Calculated properties

Task: estimate the hybrid DFT (HSE06) result for LaCoNiP2 [I-4m2] (remark: without LO-TO splitting).
Answer: maximum zone-center phonon frequency (no LO-TO splitting) 314 1/cm

Task: estimate the DFT (r2SCAN) result for Ba6Co2ON6 [No. 148] (remark: has imaginary modes; without LO-TO splitting).
Answer: maximum zone-center phonon frequency (no LO-TO splitting) 756 1/cm

Task: estimate the DFT (PBEsol) result for SrO2 [No. 63] (remark: without LO-TO splitting).
Answer: maximum zone-center phonon frequency (no LO-TO splitting) 898 1/cm
When SrO2 (I4/mmm) is measured, the highest zone-centre phonon is 865 cm⁻¹ (powder, Raman).

Task: estimate the PET-MAD-S 1.6 (machine-learned potential) result for Sb5Ga3N4As4 [No. 160] (remark: without LO-TO splitting).
Answer: maximum zone-center phonon frequency (no LO-TO splitting) 564 1/cm

Task: estimate the DFT (PBEsol) result for B4P3As [No. 121] (uniaxial strain ε = -1% along [001]) (remark: without LO-TO splitting).
Answer: maximum zone-center phonon frequency (no LO-TO splitting) 808 1/cm

Task: estimate the hybrid DFT (HSE06) result for Co2AlSi [No. 225] (remark: without LO-TO splitting).
Answer: maximum zone-center phonon frequency (no LO-TO splitting) 373 1/cm

Task: estimate the DFT (PBEsol) result for BeGeP2 [No. 122] (remark: without LO-TO splitting).
Answer: maximum zone-center phonon frequency (no LO-TO splitting) 619 1/cm

Q: What does HISS give for Ru2Pt [No. 71] (remark: without LO-TO splitting)?
A: The maximum zone-center phonon frequency (no LO-TO splitting) is 215 1/cm.

Task: estimate the hybrid DFT (HSE06) result for CaWO4 [No. 88] (uniaxial strain ε = +3% along [001]) (remark: without LO-TO splitting).
Answer: maximum zone-center phonon frequency (no LO-TO splitting) 947 1/cm
Experimentally, unstrained CaWO4 (scheelite, I41/a) has a highest zone-centre phonon of 912 cm⁻¹ (single crystal, Raman, Ag mode).

Task: estimate the r2SCAN+rVV10 result for Ge2SeS [No. 26] (remark: without LO-TO splitting).
Answer: maximum zone-center phonon frequency (no LO-TO splitting) 312 1/cm

Q: What does MACE-MPA-0 (machine-learned potential) give for Mg8SeTe7 [No. 25] (remark: without LO-TO splitting)?
A: The maximum zone-center phonon frequency (no LO-TO splitting) is 265 1/cm.

Task: estimate the r2SCAN+D3(BJ) result for CsScH2P2O8 [No. 14] (+4.5% strain along [100], no Poisson relaxation) (remark: without LO-TO splitting).
Answer: maximum zone-center phonon frequency (no LO-TO splitting) 3648 1/cm

Task: estimate the MACE-MPA-0 (machine-learned potential) result for Y6PdIn2 [P-62m] (remark: without LO-TO splitting).
Answer: maximum zone-center phonon frequency (no LO-TO splitting) 134 1/cm

Q: What does DFT (r2SCAN) give for Ba2Ru3O10 [C2/m] (remark: has imaginary modes; without LO-TO splitting)?
A: The maximum zone-center phonon frequency (no LO-TO splitting) is 731 1/cm.

Q: What does EAM (force field) give for Ta2NiAl3 [No. 166] (remark: doubtful: it relaxed to a cell whose proportions differ from the given one's by over 8%; without LO-TO splitting)?
A: The maximum zone-center phonon frequency (no LO-TO splitting) is 452 1/cm.

Q: What does DFT (r2SCAN) give for Gd2RuO6 [C2/c] (remark: without LO-TO splitting)?
A: The maximum zone-center phonon frequency (no LO-TO splitting) is 830 1/cm.

Task: estimate the DFT (r2SCAN) result for SrCaPd2Ga2 [P-3m1] (remark: without LO-TO splitting).
Answer: maximum zone-center phonon frequency (no LO-TO splitting) 200 1/cm

Q: What does HSE06+D3 give for CaMgAsI [No. 166] (fixed CaMgSbI cell) (remark: without LO-TO splitting)?
A: The maximum zone-center phonon frequency (no LO-TO splitting) is 293 1/cm.

Task: estimate the MACE-MPA-0 (machine-learned potential) result for Rb5AgO2S [No. 123] (remark: without LO-TO splitting).
Answer: maximum zone-center phonon frequency (no LO-TO splitting) 528 1/cm

Task: estimate the DFT (PBEsol) result for CoNi3Pd2 [No. 10] (remark: without LO-TO splitting).
Answer: maximum zone-center phonon frequency (no LO-TO splitting) 277 1/cm

Q: What does MACE-MPA-0 (machine-learned potential) give for MnZn2CoSe4 [P-42m] (remark: doubtful: it relaxed to a cell whose proportions differ from the given one's by over 8%; without LO-TO splitting)?
A: The maximum zone-center phonon frequency (no LO-TO splitting) is 200 1/cm.

Task: estimate the DFT (PBEsol) result for GaScIn2N4 [No. 8] (remark: without LO-TO splitting).
Answer: maximum zone-center phonon frequency (no LO-TO splitting) 597 1/cm

Q: What does r2SCAN+D3(BJ) give for SbO2IF8 [No. 14] (at a pressure of 6 GPa) (remark: without LO-TO splitting)?
A: The maximum zone-center phonon frequency (no LO-TO splitting) is 870 1/cm.

Task: estimate the DFT (PBEsol) result for CuIn4AlS8 [No. 111] (remark: without LO-TO splitting).
Answer: maximum zone-center phonon frequency (no LO-TO splitting) 437 1/cm

Task: estimate the PET-OMat-S (machine-learned potential) result for rock-salt BaTe ((110) plane strained biaxially by +3%) (remark: without LO-TO splitting).
Answer: maximum zone-center phonon frequency (no LO-TO splitting) 86 1/cm

Task: estimate the MACE-MPA-0 (machine-learned potential) result for NaLa2RbTe4 [No. 10] (remark: without LO-TO splitting).
Answer: maximum zone-center phonon frequency (no LO-TO splitting) 142 1/cm

Q: What does MACE-MPA-0 (machine-learned potential) give for RbNaMnH6 [No. 216] (remark: without LO-TO splitting)?
A: The maximum zone-center phonon frequency (no LO-TO splitting) is 1682 1/cm.

Task: estimate the DFT (r2SCAN) result for Ca2AgO6I [No. 146] (+4.5% strain along [1-100], no Poisson relaxation) (remark: without LO-TO splitting).
Answer: maximum zone-center phonon frequency (no LO-TO splitting) 666 1/cm

Q: What does PET-OMAD-S+D3(BJ) (machine-learned potential) give for KLi2Bi [R-3m] (remark: without LO-TO splitting)?
A: The maximum zone-center phonon frequency (no LO-TO splitting) is 368 1/cm.

Q: What does MACE-MPA-0 (machine-learned potential) give for MgLaGa2 [No. 123] (remark: without LO-TO splitting)?
A: The maximum zone-center phonon frequency (no LO-TO splitting) is 193 1/cm.

Task: estimate the HISS result for Cr3Si-type Mo3Sn ((001) plane strained biaxially by -1%) (remark: without LO-TO splitting).
Answer: maximum zone-center phonon frequency (no LO-TO splitting) 270 1/cm

Q: What does hybrid DFT (HSE06) give for Nb4Al3 [P6/mmm] (remark: without LO-TO splitting)?
A: The maximum zone-center phonon frequency (no LO-TO splitting) is 497 1/cm.